Computed values

Task: estimate the PBE+D3(BJ) result for zincblende LiI (space group No. 216) (remark: doubtful: it includes the strain energy of another functional's geometry).
Answer: energy relative to the rocksalt structure 31.64 meV/atom

Task: estimate the r²SCAN+rVV10 result for orthorhombic PtRb2Te (space group No. 63).
Answer: density 6.08 g/cm³, energy above competing phases 182 meV/atom and cohesive energy 3.29 eV/atom

Q: What does LDA give for trigonal NiMnY2O6 (space group No. 164) (2/2 superlattice)?
A: The largest spin moment on one atom is 3.355 μB.
Experiment gives NiMnY2O6 (P21/c) an ordered moment of 3.12 μB (for Mn, 10 K, neutron powder diffraction).

Task: estimate the PBEsol result for fcc Pb (under 1 GPa).
Answer: bulk modulus 52 GPa
In the lab, Pb (Fm-3m) at ambient pressure shows a bulk modulus of 44 GPa (approximate value).